Calculated properties

Crystal, Case, Theory, Remark, Maximum zone-center phonon frequency (no LO-TO splitting) [cm-1], observed
cubic lithium iodide, under uniaxial strain of +1% in the [001] direction, MACE-MPA-0 (machine-learned potential), without LO-TO splitting, 98, "LiI (Fm-3m): highest zone-centre phonon 144 cm⁻¹ (film, far-infrared transmission)"